First-principles data

Calculations on Cl8Cs2Hf (space group #12) with r²SCAN+rVV10 yield an average volume per atom of 32.6 A^3/atom.
When In3Ni2 (P-3m1) is measured, the volume is 17.65 Å³/atom (diffraction). Calculations on In3Ni2 (space group #164) with r²SCAN yield an average volume per atom of 17.6 A^3/atom.